We ran DFT-r2SCAN on RbCrTe2 [R3m, #160] and found that its magnetisation μ0M in r2SCAN is 0.29 T. When CoMn2Fe3O8 [R-3m] is calculated with r2SCAN+U, the net magnetic moment is 0.6 μB/atom. When Tl3Bi2O4Br3 [P4/mmm, #123] is calculated with r2SCAN+rVV10, the density is 8.57 g/cm³, the energy above competing phases is 0 meV/atom and the cohesive energy is 3.45 eV/atom. When WMoIrAg [Pmm2, #25] is calculated with DFT-PBEsol, the lowest optical phonon at the zone centre (negative if imaginary) is 101.1 cm⁻¹, the electron-phonon coupling constant λ is 0.592 and the electrons' mean free path at 300 K is 4.465 nm. We ran DD-RSH-CAM with spin-orbit coupling on YGaGeO5 [Pbam, #55] and found that its calculated band gap is 6.7 eV. We ran DFT-r2SCAN on MnRh [Pm-3m] and found that its density is 9.38 g/cm³, its cohesive energy is 4.75 eV/atom and its states at Fermi level is 0.812 per eV per atom. When KBiS2 [R-3m, #166] (keeping the TlBiS2 lattice) is calculated with DFT (LDA), the mean electron effective mass is 0.23 m_e. When TiWN [P3m1, #156] is calculated with DFT-PBEsol, the resistivity times mean free path, ρλ (mean over directions) is 10.11 10⁻¹⁶ Ω m², the resistivity times mean free path, ρλ (in the basal plane) is 10.44 10⁻¹⁶ Ω m², the resistivity times mean free path, ρλ (along c) is 9.518 10⁻¹⁶ Ω m², the Poisson's ratio (Hill average) is 0.278, the longitudinal speed of sound in a polycrystal is 6.373 km/s and the transverse speed of sound in a polycrystal is 3.534 km/s. When RbInSiO4 [Pna2_1, #33] (gap: HSE06, wavelength: 589, thickness: 500) is calculated with r2SCAN+rVV10 with independent particles and HSE06's gap, where absorption reaches 1 per μm (remark: 0.68 eV above the gap), the photon energy at which absorption reaches 1 per μm is 5.42 eV. When wurtzite CuCl [P63mc] is calculated with DFT-PBEsol, the elastic constant C13 is 53.38 GPa, the elastic constant C33 is 94.52 GPa, the elastic constant C44 is 10.09 GPa, the Poisson's ratio (Hill average) is 0.417, the longitudinal speed of sound in a polycrystal is 4.149 km/s and the transverse speed of sound in a polycrystal is 1.564 km/s. Experimentally, CuCl (zincblende, F-43m) has a Poisson's ratio of 0.396 (Hill average from single-crystal stiffnesses, ultrasonic pulse), a longitudinal speed of sound of 3.512 km/s (Hill average from single-crystal stiffnesses, ultrasonic pulse) and a transverse speed of sound of 1.456 km/s (Hill average from single-crystal stiffnesses, ultrasonic pulse). We ran DFT-r2SCAN on Ga2AsSeBr [Pmn2_1, #31] and found that its mean electron effective mass is 0.24 m_e. We ran DFT-r2SCAN on UPS [Imma, #74] and found that its density is 8.22 g/cm³, its energy above competing phases is -88 meV/atom, its cohesive energy is 5.43 eV/atom and its states at Fermi level is 0.51 per eV per atom. We ran DFT-r2SCAN on PtSiS [R3] (temperature: 300) and found that its lattice thermal conductivity in its best direction at 300 K by the Boltzmann equation in r2SCAN is 36.75 W/(m K), its mean lattice thermal conductivity with one isotope of each element at 300 K by the Boltzmann equation in r2SCAN is 35.37 W/(m K), its share of the heat-carrying phonons' scattering that is by four-phonon collisions at 300 K by the Boltzmann equation in r2SCAN is 4 % and its free path beyond which half of the heat is carried at 300 K by the Boltzmann equation in r2SCAN is 214.4 nm. We ran PBE+D3(BJ) on a nanosheet of ReSTe [R3m, #160] (layer count 3) and found that its cleavage energy is 0.7 J/m2. When ScCrF5 [C2/c, #15] is calculated with r2SCAN+U, the calculated least direct gap is 2.80 eV. When BrF3 [Cmc2_1, #36] is calculated with r2SCAN+rVV10, the density is 3.81 g/cm³, the energy above competing phases is -27 meV/atom and the cohesive energy is 1.99 eV/atom. We ran DFT-r2SCAN on Sc2AlN3 [P-3m1, #164] (+2% axial strain in the [11-20] direction) and found that its energy relative to the unstrained cell is 4.767 meV/atom and its uniaxial stress, positive in tension is 7.258 GPa. We ran rev-vdW-DF2 on a nanosheet of Hf2VS3Te3 [Cm, #8] (1-layer) (remark: doubtful) and found that its calculated band gap is 0.0 eV. We ran DFT-r2SCAN on EuMg2H6 [P4/mmm, #123] and found that its formation energy is -0.4 eV/atom. We ran DFT-HSE06 on AgAsS2 [C2/c, #15] and found that its calculated band gap is 1.2 eV. As measured, AgAsS2 (phase not stated) has a band gap of 2.08 eV (295 K, indirect, polarization perpendicular to crystal axis, indirect absorption edge). We ran DFT-HSE06 on Hf3O4F4 [Cmmm, #65] and found that its calculated band gap is 6.0 eV. We ran r2SCAN+D4 on TaSbO3 [I-4, #82] and found that its density is 7.65 g/cm³ and its energy above competing phases is 207 meV/atom. We ran r2SCAN+rVV10, for the best-conducting or the mean polarisation on Pt3Sn2Te2 [P-3m1, #164] and found that its energy of the lowest plasmon for the best-conducting or the mean polarisation is 17.13 eV. When Eu4O3Br2 [P-3m1] is calculated with DFT-PBE, the calculated band gap is 0.0 eV. We ran r2SCAN+rVV10 on BaCN2 [Immm, #71] and found that its net magnetic moment is 0.0 μB/atom. We ran DFT-PBEsol on ceria (CeO2) and found that its calculated band gap is 2.0 eV. Experimentally, it has a band gap of 3.23 eV (fluorite, diffuse reflectance). When AgBiMn2O6 [Imma, #74] is calculated with DFT-PBE, the volume is 12 Å³/atom. We ran rev-vdW-DF2 on a nanosheet of In2SbCl [P-6m2, #187] (layer count 2) and found that its cleavage energy is 0.1 J/m2. We ran DFT-r2SCAN on Nd2Os3B5 [C2, #5] (remark: 4f moments left out) and found that its net magnetic moment is 0.0 μB/atom. When Rb2PdAs2 [Cmcm, #63] is calculated with DFT-r2SCAN, the electronic permittivity is 6.89. We ran r2SCAN+rVV10 on K2TaCl6 [I4/mmm] and found that its volume is 26 Å³/atom. Experiment gives K2TaCl6 (Fm-3m) a volume of 27.72 Å³/atom (293 K, diffraction). When Li2TaNbO6 [R-3, #148] is calculated with DFT-PBEsol, the mean electronic relative permittivity is 5.906, the long-wavelength refractive index (mean over directions) is 2.430 and the birefringence (extraordinary less ordinary index) is 0.111.